Task: estimate the r2SCAN result for Ta<sub>2</sub>NbO<sub>3</sub> (P4/mmm).
Answer: cell volume per atom 12.4 A^3/atom

Q: What does PBEsol give for zincblende AlP (uniaxially strained by -1% along [001])?
A: The cell volume per atom is 20.4 A^3/atom.

Task: estimate the PBEsol result for rock-salt HfC (Fm-3m).
Answer: cell volume per atom 12.2 A^3/atom

Task: estimate the MACE-MPA-0+D3(BJ) (machine-learned potential) result for ordered ZnS<sub>0.5</sub>Te<sub>0.5</sub> (P3m1) (-3% biaxial strain parallel to (0001)).
Answer: cell volume per atom 22.7 A^3/atom

Q: What does r2SCAN+rVV10 give for Pb<sub>5</sub>Bi<sub>2</sub>O<sub>8</sub> (P1)?
A: The cell volume per atom is 20.0 A^3/atom.

Task: estimate the PBE result for SrCu<sub>2</sub>Sb<sub>2</sub> (P-3m1).
Answer: cell volume per atom 25.2 A^3/atom

Task: estimate the r2SCAN+rVV10 result for Tl2Ag2ThTe4 (C2/m).
Answer: cell volume per atom 31.2 A^3/atom

Task: estimate the r2SCAN+U result for CuFeF<sub>4</sub> (P2<sub>1</sub>/c).
Answer: cell volume per atom 10.9 A^3/atom

Q: What does r2SCAN+rVV10 give for Cs<sub>2</sub>CdI<sub>4</sub> (I-42d)?
A: The cell volume per atom is 52.6 A^3/atom.
When Cs2CdI4 (P21/m) is measured, the volume is 48.51 Å³/atom (diffraction).

Q: What does r2SCAN+U give for Ca<sub>2</sub>MnO<sub>3</sub> (C2/m)?
A: The cell volume per atom is 12.8 A^3/atom.

Q: What does r2SCAN give for RbNiC₂N₂Br (I4/mmm)?
A: The cell volume per atom is 20.6 A^3/atom.

Task: estimate the r2SCAN result for defect chalcopyrite HgAl<sub>2</sub>Se<sub>4</sub> (I-4).
Answer: cell volume per atom 26.1 A^3/atom
In the lab, it shows a volume of 24.99 Å³/atom (diffraction).

Q: What does r2SCAN+rVV10 give for Lu5Ir3 (P63/mcm)?
A: The cell volume per atom is 21.2 A^3/atom.

Task: estimate the r2SCAN result for MoAlP (I4mm).
Answer: cell volume per atom 13.8 A^3/atom

Q: What does EAM (force field) give for MgAg3 (I4/mmm)?
A: The cell volume per atom is 18.2 A^3/atom.
In experiments on MgAg3 (Pm-3m), the volume is 17.34 Å³/atom (diffraction).

Task: estimate the PBEsol result for wurtzite GaN (P63mc) (-1% biaxial strain in the (0001) plane).
Answer: cell volume per atom 11.2 A^3/atom
Experiment gives unstrained GaN (P63mc) a volume of 11.52 Å³/atom (diffraction).

Task: estimate the PBEsol result for NiAs-type ScTe.
Answer: cell volume per atom 24.6 A^3/atom

Task: estimate the PET-MAD-S 1.6 (machine-learned potential) result for cubic perovskite KMgH<sub>3</sub> (uniaxially strained by -2.25% along [111]).
Answer: cell volume per atom 12.4 A^3/atom
In the lab, unstrained KMgH3 (Pm-3m) shows a volume of 13.04 Å³/atom (diffraction).

Task: estimate the r2SCAN+U result for MnCr<sub>2</sub>O<sub>6</sub> (P2<sub>1</sub>).
Answer: cell volume per atom 9.3 A^3/atom

Task: estimate the r2SCAN result for full-Heusler Fe<sub>2</sub>HfSi.
Answer: cell volume per atom 12.5 A^3/atom

Task: estimate the PBE result for MnP-type VAs.
Answer: cell volume per atom 15.3 A^3/atom

Q: What does r2SCAN give for LiCeMgAu (P4/nmm)?
A: The cell volume per atom is 23.3 A^3/atom.

Task: estimate the r2SCAN result for PbGeO<sub>3</sub> (R-3).
Answer: cell volume per atom 18.1 A^3/atom
Experiment gives PbGeO3 (R-3) a volume of 17.08 Å³/atom (293 K, diffraction).

Q: What does PBE give for calcite-type ScBO<sub>3</sub>?
A: The cell volume per atom is 10.2 A^3/atom.
Measurements on it find a volume of 9.93 Å³/atom (diffraction).

Task: estimate the PBE+D3(BJ) result for CuAu-I Ga<sub>0.5</sub>Al<sub>0.5</sub>As.
Answer: cell volume per atom 23.0 A^3/atom

Task: estimate the r2SCAN+rVV10 result for KNbSe2 (P63/mmc).
Answer: cell volume per atom 22.6 A^3/atom
Measurements on KNbSe2 (P63/mmc) find a volume of 22.34 Å³/atom (diffraction).

Task: estimate the r2SCAN+rVV10 result for Na4CuF5 (R-3m).
Answer: cell volume per atom 12.6 A^3/atom

Task: estimate the PBEsol result for NbWCN (P3m1).
Answer: cell volume per atom 10.5 A^3/atom

Q: What does r2SCAN give for Tl<sub>2</sub>PdCl<sub>4</sub> (P4/mmm)?
A: The cell volume per atom is 30.9 A^3/atom.
As measured, it has a volume of 31.39 Å³/atom (diffraction).

Q: What does r2SCAN give for LiZnGe (P-6m2)?
A: The cell volume per atom is 16.1 A^3/atom.
In experiments on it, the volume is 16.49 Å³/atom (diffraction).

Task: estimate the r2SCAN result for Li<sub>5</sub>OCl<sub>3</sub> (P4/mmm).
Answer: cell volume per atom 14.1 A^3/atom

Task: estimate the PET-MAD-S 1.6 (machine-learned potential) result for zinc-blende BP (F-43m) (-0.5% uniaxial strain along [110]).
Answer: cell volume per atom 11.7 A^3/atom
In experiments on unstrained BP (F-43m), the volume is 11.68 Å³/atom (diffraction).